First-principles data

| compound | symmetry | theory | birefringence at 589 nm | refractive index at 589 nm | calculated height of the onset of absorption above the band gap [eV] | lab value |
|---|---|---|---|---|---|---|
| Rb2Te | P6_3/mmc | an independent-particle absorption spectrum (r2SCAN, shifted to HSE06's gap) | 0.038 | 2.21 | 0.45 | - |
| In2TiOF4 | Pnma | an independent-particle absorption spectrum (r2SCAN+rVV10, shifted to HSE06's gap) | 0.473 | 2.37 | 0.21 | - |
| Y6PtI10 | P-1 | an independent-particle absorption spectrum (r2SCAN+rVV10, shifted to HSE06's gap) | 0.221 | 2.20 | 0.14 | - |
| SrCa2Mg6N6 | P-3m1 | an independent-particle absorption spectrum (r2SCAN, shifted to HSE06's gap) | 0.097 | 2.33 | 0.05 | - |
| NaGaTe2 | I4/mcm | an independent-particle absorption spectrum (r2SCAN+rVV10, shifted to HSE06's gap) | 0.362 | 3.44 | 1.32 | - |
| Hg3BO3 | R-3 | an independent-particle absorption spectrum (r2SCAN, shifted to HSE06's gap) | 0.408 | 2.64 | 0.71 | - |
| SiC | R-3m | an independent-particle absorption spectrum (r2SCAN+rVV10, shifted to HSE06's gap) | 0.059 | 3.07 | 0.33 | SiC (wurtzite, P63mc): refractive index 2.648 (at 589.5 nm); SiC (α (4H or 6H)): size of the birefringence 0.043 (single crystal, at 589 nm) |
| Hg2Sb4O5Br4 | P2_1/c | an independent-particle absorption spectrum (r2SCAN, shifted to HSE06's gap) | 0.319 | 2.27 | 0.22 | - |
| Ge3N4 | P31c | an independent-particle absorption spectrum (r2SCAN, shifted to HSE06's gap) | 0.008 | 2.14 | 0.56 | Ge3N4 (Fd-3m): refractive index 2.4 (Brillouin scattering combined with laser ultrasonics) |